Simulation summary

compound & space group & case & method & computed minimum direct band gap [eV] & experiment \\
\hline
MgZn2O3 & I4/mmm & - & B1WC & 4.158 & MgZn2O3 (alloy, P63mc): band gap 3.99 eV (film, optical transmission) \\
HfTiSi2O8 & Immm & (010) facet, 9.4 Å film & PBEsol & 0.892 & - \\